With r2SCAN+rVV10, we obtain for AgSbSe3 in C2/m, No. 12 (remark: metallic, and in good metals electrons carry most of the heat) a B/G ratio of 3.84, a longitudinal elastic wave velocity (vl) of 2.93 km s⁻¹, a S-wave velocity VS of 1.29 km s⁻¹, a Debye sound velocity vD of 1.45 km s⁻¹, a Debye characteristic temperature of 145 K and a minimum lattice thermal conductivity κ_min of 0.34 W m-1 K-1.

With r²SCAN, we obtain for ZrPtIn in P-62m, No. 189 (remark: metallic, and in good metals electrons carry most of the heat) a B/G ratio of 2.33, a longitudinal elastic wave velocity (vl) of 4.61 km s⁻¹, a S-wave velocity VS of 2.41 km s⁻¹, a Debye sound velocity vD of 2.69 km s⁻¹, a Debye characteristic temperature of 298 K and a minimum lattice thermal conductivity κ_min of 0.72 W m-1 K-1.

With r²SCAN, we obtain for La2HfPt4Si3 in P-4m2, No. 115 (remark: metallic, and in good metals electrons carry most of the heat) a B/G ratio of 3.44, a longitudinal elastic wave velocity (vl) of 4.21 km s⁻¹, a S-wave velocity VS of 1.93 km s⁻¹, a Debye sound velocity vD of 2.17 km s⁻¹, a Debye characteristic temperature of 241 K and a minimum lattice thermal conductivity κ_min of 0.62 W m-1 K-1.

With r²SCAN, we obtain for Sc3SeS2 in Immm (remark: metallic, and in good metals electrons carry most of the heat) a B/G ratio of 1.83, a longitudinal elastic wave velocity (vl) of 6.43 km s⁻¹, a S-wave velocity VS of 3.62 km s⁻¹, a Debye sound velocity vD of 4.03 km s⁻¹, a Debye characteristic temperature of 453 K and a minimum lattice thermal conductivity κ_min of 1.1 W m-1 K-1.

In experiments on HfOs2 (P63/mmc), the Debye temperature is 318 K (polycrystal, calorimetric, low-temperature heat capacity). With r²SCAN, we obtain for C14 HfOs2 (remark: metallic, and in good metals electrons carry most of the heat) a B/G ratio of 2.97, a longitudinal elastic wave velocity (vl) of 4.73 km s⁻¹, a S-wave velocity VS of 2.28 km s⁻¹, a Debye sound velocity vD of 2.56 km s⁻¹, a Debye characteristic temperature of 300 K and a minimum lattice thermal conductivity κ_min of 0.80 W m-1 K-1.

Calculations on Rb2Na4Co2O5 in P42/mnm with r2SCAN+U yield a B/G ratio of 4.27, a longitudinal elastic wave velocity (vl) of 4.13 km s⁻¹, a S-wave velocity VS of 1.75 km s⁻¹, a Debye sound velocity vD of 1.97 km s⁻¹, a Debye characteristic temperature of 232 K and a minimum lattice thermal conductivity κ_min of 0.66 W m-1 K-1.

With r2SCAN+rVV10, we obtain for Ba6AsSe3S2 in C2/m a B/G ratio of 2.05, a longitudinal elastic wave velocity (vl) of 3.77 km s⁻¹, a S-wave velocity VS of 2.05 km s⁻¹, a Debye sound velocity vD of 2.28 km s⁻¹, a Debye characteristic temperature of 207 K and a minimum lattice thermal conductivity κ_min of 0.41 W m-1 K-1.

With r²SCAN, we obtain for MgIn2SnO6 in R3, No. 146 a B/G ratio of 2.13, a longitudinal elastic wave velocity (vl) of 6.39 km s⁻¹, a S-wave velocity VS of 3.43 km s⁻¹, a Debye sound velocity vD of 3.83 km s⁻¹, a Debye characteristic temperature of 499 K and a minimum lattice thermal conductivity κ_min of 1.4 W m-1 K-1.